| Compound | Space group | Case | Functional | Remark | Calculated bandgap [eV] | expt. |
|---|---|---|---|---|---|---|
| O15 Pb5 Ti2 Zr3 | #35 | - | r2SCAN | - | 2.60 | - |
| NaAg2LaCl6 | R-3 | - | HSE06 | - | 4.80 | - |
| C2H3Cd2N3O5S | #15 | - | HSE06 | - | 5.40 | - |
| Ca3Ti2O7 | Cmc21 | - | DD-r²SCANH | - | 4.71 | band gap 3.94 eV (single crystal, 300 K, optical absorption) |
| (100)-oriented Pb1 S5 Sr4 surface | #139 | 8.4 Å thick layer | HISS | - | 2.90 | - |
| Cl5 Li1 Na1 Y1 | #15 | - | HSE06 | - | 6.33 | - |
| In1 Ti2 W1 | #123 | +2% uniaxial strain parallel to [110] | MS2 | - | 0.00 | - |
| Bi2 Ca1 O6 Ti1 | #187 | constrained to the CaBi2HfO6 lattice | HSE06 | - | 1.44 | - |
| N1 S2 Y3 | #71 | - | HSE06 | - | 0.00 | - |
| corundum-type In2O3 | - | - | HSE06 | - | 2.80 | optical gap 3.7 eV (corundum (α)) |
| Cu3 Po4 Ta1 | #42 | - | HSE06 | - | 1.33 | - |
| Cl2 Sr1 | #164 | - | HSE06+D3(BJ) | - | 6.47 | Cl2 Sr1 (Fm-3m): band gap 7.5 eV (Cl K and L2) |
| Mo1 N2 Ti1 | #194 | [1-100]–[0001] shear strain: +0.75% | PBEsol | - | 0.00 | - |
| Sc2AsTe | R-3m | +3% uniaxial strain along [11-20], other dimensions held | LDA | - | 0.00 | - |
| Au1 Fr1 Te3 U1 | #63 | - | HSE06 | - | 1.31 | - |
| Ga1 Mg2 N4 Sb1 | #7 | - | HSE06 | - | 2.89 | - |
| Co5 Mo1 Ti4 | #123 | - | MS-B86bl | - | 0.00 | - |
| W3Se2S3Te | Cm | - | MS0 | - | 1.09 | - |
| Ba2CuScO4 | P4/mmm | - | an optimally tuned hybrid with spin-orbit coupling | - | 3.98 | - |
| Mo1 Sn1 W1 | #139 | biaxial ε∥ = -1%, (001) plane | WC | - | 0.00 | - |
| Ba2 O3 Pd1 | #71 | - | HSE06 | - | 1.68 | - |
| cubic double perovskite Sr2ZnWO6 | - | - | HSE06 | - | 4.50 | - |
| Hf1 Si2 Ta2 Zr1 | #8 | - | r2SCAN | - | 0.00 | - |
| RbGaH3 | Imm2 | - | r2SCAN | - | 3.53 | - |
| Br1 H2 Tb1 | #166 | - | GW (G₀W₀@r²SCAN) | 4f levels left out | 3.30 | - |
| Cd1 Ga2 In2 Se4 Te4 Zn1 | #5 | - | HSE06 | - | 1.68 | - |
| Bi4 F9 Mg2 Na1 O4 | #15 | - | HSE06 | - | 4.49 | - |
| Nb1 Pt1 Ru2 | #123 | - | r2SCAN | - | 0.00 | - |
| Nb2Ir2In | P4/mbm | (100) surface, 3.8 Å film | PBEsol+DMFT | - | 0.00 | - |
| Ce1 Cs4 S8 Th3 | #166 | - | HSE06 | - | 0.00 | - |
| Li3TcH6 | Pnnm | - | HSE06 | - | 0.00 | - |
| As5 P3 | #156 | +2% uniaxial strain parallel to [11-20] | HSE06+D3(BJ) | - | 0.00 | - |